{"formula": "triclinic CsLi2OsCl8", "sg": "P-1, No. 2", "xc": "r2SCAN+rVV10", "electron effective mass [mₑ]": 37.00}
{"formula": "orthorhombic BaIrCuAl5", "sg": "Imm2, No. 44", "xc": "r²SCAN", "plasma energy ħω_p [eV]": 4.3, "root mean square electron velocity on the Fermi surface [×10⁶ m/s]": 0.74, "logarithmic average phonon frequency ω_log [meV]": 17, "α²F(ω)/ω-weighted RMS phonon energy [meV]": 22, "EPC constant λ × second moment of the phonon energy ⟨ω²⟩ [meV²]": 150, "phonon energy ħω where cumulative λ(ω) reaches λ/2 [meV]": 18}
{"formula": "tetragonal Ba2Sr4TiO8", "sg": "I4/mmm, No. 139", "xc": "OFR2", "remark": "doubtful: it includes the strain energy of another functional's geometry", "alloy formation enthalpy from the Fm-3m parent compounds Sr6TiO8 and Ba6TiO8 [meV atom⁻¹]": 29.85}
{"formula": "Mg3N2", "sg": "Ia-3", "xc": "evGW0 from r2SCAN", "evGW0 direct band gap [eV]": 3.44, "expt.": "band gap = 2.8 eV"}
{"formula": "NiRh3B3", "sg": "R-3", "xc": "r²SCAN", "interband ε2 at 3 eV": 13, "interband ε2 at 5 eV": 8.9}
{"formula": "ScBC", "sg": "P63/mmc", "xc": "r²SCAN", "elastic constant C11 [GPa]": 621, "elastic constant C12 [GPa]": 36.4, "elastic constant C13 [GPa]": 116, "elastic constant C33 [GPa]": 347, "elastic constant C44 [GPa]": 218}
{"formula": "monoclinic BaN", "sg": "C2/m, No. 12", "xc": "r2SCAN+rVV10", "g(EF) [per eV per atom]": 0.68}
{"formula": "defect chalcopyrite CdAl2Te4", "case": "calculated at 300 K", "xc": "r2SCAN+rVV10", "upper cut-off frequency enclosing 50% of the integrated spectral thermal conductivity κ(ω) [cm^-1]": 29, "upper cut-off frequency enclosing 90% of the integrated spectral thermal conductivity κ(ω) [cm^-1]": 68}
{"formula": "tetragonal Cr2CoGe", "sg": "P4/mmm, No. 123", "xc": "MACE-MPA-0 (machine-learned potential)", "remark": "doubtful: the cell is unstable against strain in DFT", "elastic stiffness constant C11 [GPa]": 125.7, "elastic stiffness constant C12 [GPa]": 147.6, "elastic stiffness constant C13 [GPa]": 131.4, "elastic stiffness constant C33 [GPa]": 251.4, "elastic stiffness constant C44 [GPa]": 109.9}
{"formula": "rhombohedral CuZnSe2", "sg": "R3m, No. 160", "xc": "r²SCAN", "633 nm reflectivity contrast between light polarizations [points]": 33, "mean interband contribution to Im ε between 800 and 2500 nm": 11.6, "mean absorption cross section per unit volume of a small sphere in water at wavelengths from 700 to 1350 nm [μm² per μm³]": 26.8, "mean absorption cross section per unit volume of a small sphere in water at wavelengths from 400 to 700 nm [μm² per μm³]": 12.0}
{"formula": "PbFCl-type LaSeF", "sg": "P4/nmm, No. 129", "case": "wavelength: 193, thickness: 2000, diameter: 50, bias: 3, gap: HSE06, bands: semilocal", "xc": "a photodiode's simulation (drift-diffusion, with HSE06's gap and AMSET on r2SCAN's bands)", "photodiode f_3dB [GHz]": 1.48, "QE at 193 nm [%]": 100, "bandwidth × quantum efficiency [GHz]": 1.48, "photodiode saturation current density [A/cm²]": 111.2}
{"formula": "tetragonal TbGa6", "sg": "P4/nbm, No. 125", "case": "Al atom occupying a Ga lattice site (AlGa) (5-fold site), 1 of 24 replaced", "xc": "GGA-PBEsol", "substitutional energy [eV]": 0.25}
{"formula": "monoclinic Bi3GaP4", "sg": "Pm, No. 6", "xc": "HSE06", "near-Fermi-level density of states (DOS, window half-width ≈ 0.2 eV) [states/eV per atom]": 0.153}
{"formula": "orthorhombic KBeP", "sg": "Pnma, No. 62", "xc": "r²SCAN", "unsigned quadrupole coupling constant (QCC) of Be [MHz]": 1.15, "highest NQR transition frequency for Be [MHz]": 0.577, "electric field gradient (EFG) Vzz at phosphorus nuclei [×10²¹ V/m²]": 2.17, "electric field gradient asymmetry η at the phosphorus nucleus": 0.18}
{"formula": "Sr3Al3TaSi2O14", "sg": "P321", "case": "electrons", "xc": "HSE06 with spin–orbit coupling", "Seebeck coefficient at 600 K and a carrier concentration of 1e+18 cm⁻³ [uV/K]": -774, "Seebeck coefficient at 600 K and a carrier concentration of 1e+19 cm⁻³ [uV/K]": -576, "Seebeck coefficient at 600 K and a carrier concentration of 1e+20 cm⁻³ [uV/K]": -377, "Seebeck coefficient at 600 K and a carrier concentration of 1e+21 cm⁻³ [uV/K]": -173}
{"formula": "orthorhombic V6Mo5Rh", "sg": "Immm, No. 71", "xc": "r²SCAN", "mean atoms-in-molecules (AIM) basin volume for V [Å^3]": 10.5, "mean atoms-in-molecules (AIM) basin volume for Mo [Å^3]": 17.5, "mean atoms-in-molecules (AIM) basin volume for Rh [Å^3]": 19.1}